DFT results

PdRaF6 (R-3m, No. 166) by r2SCAN → principal EFG component Vzz at the Ra site 0.82 ×10²¹ V/m², EFG asymmetry parameter η at the Ra site 0.00, principal EFG component Vzz at the F site 21.6 ×10²¹ V/m², EFG asymmetry parameter η at the F site 0.16
ScAg2LuO4 (P-3m1, No. 164) by r2SCAN → avg. Bader vol. (Ag) 21.3 Å³, avg. Bader vol. (Lu) 11.5 Å³, avg. Bader vol. (Sc) 8.7 Å³, avg. Bader vol. (O) 13.6 Å³
ordered In0.4Ga0.6As (Imm2, No. 44) by MACE-MPA-0 (machine-learned potential) → enthalpy of formation -0.29 eV atom⁻¹
Ru2TaIn (P4/mmm) by r2SCAN → reflectivity for light of wavelength 450 nm 55 %, reflectivity for light of wavelength 550 nm 56 %, reflectivity for light of wavelength 633 nm 52 %, reflectivity for light of wavelength 650 nm 51 %
V2CP MAX phase (P6_3/mmc, No. 194) by r2SCAN → r.m.s. band velocity at the Fermi level 0.43 ×10⁶ m/s, logarithmic moment ωln of the Eliashberg function 36 meV, ħω̄_2 43 meV, electron-phonon coupling constant λ times mean square phonon energy 660 meV², λ-weighted median phonon energy 34 meV, high-energy cut-off of the phonon spectrum 82 meV
NbAgO3 (R-3, No. 148) by r²SCAN shifted to the HSE06 gap → direct absorption edge (α = 1 μm⁻¹) 4.04 eV, calculated blueshift of the absorption onset from the bandgap 0.14 eV, direct absorption edge (α = 10 μm⁻¹) 4.33 eV, α_dir(589 nm) 0.00 per μm, ideal solar cell efficiency for a 0.5 μm thick absorber with direct absorption only 0.0 %
LuLiRb2Sb2 (Ibam, No. 72) by r²SCAN+rVV10 → enthalpy of formation -0.84 eV atom⁻¹
AlInMnF6 (P312, No. 149) by r²SCAN+U → CBM effective mass 0.95 mₑ
Bi9Ba11O30 (P-1, No. 2) by r2SCAN → enthalpy of formation -2.04 eV atom⁻¹
C12H10Cl2HgN2O4 (P-1), at 1 GPa by rVV10 → atomic volume 10.5 Å³/atom; vs expt.: C12H10Cl2HgN2O4 (P-1) at ambient pressure: volume 11.63 Å³/atom (298 K, diffraction)
CrBiO4 (Cmmm, No. 65) by HSE06 → largest unsigned sphere-projected magnetic moment among chromium sites 2.45 Bohr magnetons
Bi2O2Se (I4/mmm, No. 139), V(O) defect, Δμ at the growth limit of lowest defect ΔHf by r²SCAN with HSE06 band edges (remark: further charges may be stable) → ΔHf (EF = E_VBM + Eg/2) -0.06 eV
Sb2S3O12 (P2_1/c, No. 14), O(i) defect by r²SCAN with HSE06 band edges → 300 K emission peak width (FWHM) for capture of a CBM electron by the -1 charge state 0.88 eV
glassy Nb2O5–GeO2–Ga2O3 (67.3 mol% Nb2O5, 23 mol% GeO2, 9.7 mol% Ga2O3) by r2SCAN (remark: a learned potential made the glass) → dielectric constant κ (static) 16.9
ordered Hf0.25Zr0.75N (Pm-3m, No. 221) by r2SCAN → atomic volume 11.9 Å³/atom
CaAl2O7B2 (R32, No. 155) by r²SCAN shifted to the HSE06 gap → zero-frequency electronic refractive index 1.53, high-frequency dielectric constant 2.35, refractive index at 589 nm 1.54, long-wavelength birefringence 0.043, 589 nm birefringence 0.044, Abbe number 71
Bi4Pt3Te2 (P31m, No. 157) by r²SCAN+rVV10 → unscreened intraband plasma energy 4.89 eV, minimum unscreened plasma energy over polarizations 4.43 eV, energy of the lowest plasmon mode 16.92 eV, Q_LSP (−ε′/ε″) at 633 nm 0.20, opaque-surface solar absorptance α_sol 34 %, daylight transmission at 10 nm thickness 21 %
monolayer GaTe on RuAl(110) by r²SCAN+rVV10 → unrelaxed work of separation W_sep 1.41 J/m^2, interlayer distance 2.54 Å, work function Φ of the contact 4.88 eV, change in vacuum level upon adsorption of the 2D material -0.538 eV
AlGaZnAg3 (P2_1/m, No. 11) by r2SCAN → real dielectric function ε1(633 nm) -26, Im(ε) at 633 nm 19
1T-HfS2 (P-3m1), interstitial Li, in the growth that favours it most by r²SCAN+rVV10 with HSE06 band edges → E_f(q = +1, EF = E_VBM) -1.67 eV, E_f(q = 0, EF = E_VBM) 0.16 eV
B (Pnnm, No. 58), temp. 600 K by r2SCAN → phonon frequency below which 50% of the heat is carried for a grain size of 100 nm 212 1/cm, phonon frequency below which 90% of the heat is carried for a grain size of 100 nm 507 1/cm
In4Zn3MgLa2 (P-4m2, No. 115) by r2SCAN → Drude plasma frequency 3.94 eV, √⟨v_F²⟩ 6.73 ×10⁵ m/s, ρλ 23.0 ×10⁻¹⁶ Ω m², minimum plasma energy ħω_p 3.03 eV, max. plasma freq. 4.33 eV, ρ0λ along the best axis 20.0 ×10⁻¹⁶ Ω m²
ZnCoSr2O2S2 (P3m1, No. 156) by HSE06 → maximum site-projected spin moment 2.589 Bohr magnetons
AlWV2 (Ama2, No. 40) by r2SCAN → avg. Bader vol. (V) 11.9 Å³, avg. Bader vol. (W) 23.0 Å³, avg. Bader vol. (Al) 10.1 Å³
Al2Fe3Si (P-3m1, No. 164) by r2SCAN → magnetic moment per atom 0.00 μB per atom
Co3FeSc6Mg2 (I4mm, No. 107) by PBEsol → density of states N(E) averaged over approximately EF ± 0.4 eV 0.669 states/eV per atom, spin polarization around the Fermi energy 4.47 %, polycrystalline shear modulus in the Voigt-Reuss-Hill approximation 40.22 GPa, VRH-averaged elastic modulus E 103.0 GPa, maximum zone-centre vibrational frequency of the computational cell 304.3 1/cm, maximum site-projected spin moment 0.373 Bohr magnetons
CaN6 (Fddd, No. 70) by r2SCAN → m*h,b 2.2 mₑ, hole eff. mass (a direction) 8.0 mₑ
Sn3(PO4)F3 (R3) by r2SCAN (remark: signs depend on the cell's orientation) → bare electronic contribution to r51 -0.10 pm/V, bare electronic contribution to r11 0.43 pm/V, bare electronic contribution to r33 0.19 pm/V, bare electronic contribution to r41 0.00 pm/V, bare electronic contribution to r13 -0.10 pm/V, bare electronic contribution to r22 -0.21 pm/V
Ru2GeAl (P4/mmm, No. 123) by optB86b-vdW → atomic volume 13.5 Å³/atom
K2HgPt(CN)6·2H2O (P21/c) by r²SCAN+rVV10 → atomic volume 15.4 Å³/atom; vs expt.: volume 16.22 Å³/atom (diffraction)
CdRbCl3 (Pnma, No. 62), temp. 300 K by r²SCAN+rVV10 → intragrain lattice thermal conductivity along a for a grain size of 100 nm 0.61 W m⁻¹ K⁻¹, b-axis lattice thermal conductivity of a single 100 nm grain 1.1 W m⁻¹ K⁻¹, single-grain lattice thermal conductivity κl (c axis, 100 nm grain) 0.56 W m⁻¹ K⁻¹
In2Ba4Te2Se5 (P4/mbm, No. 127), V(Ba) defect, 4g site at (0.15, 0.66, 0) by r²SCAN+rVV10 with HSE06 band edges (remark: further charges may be stable) → ZPL position for electron capture by a center of charge -1 1.72 eV, relaxation energy for electron capture in charge state -1 0.29 eV, mean phonon energy Eph for capture of an electron by the -1 charge state 16 meV, Huang–Rhys factor (lower bound) for electron capture in the -1 charge state 18.0, classical barrier for electron capture by multiphonon emission at a center of charge -1 1.78 eV, free-to-bound emission peak (radiative electron capture, initial q = -1) 1.43 eV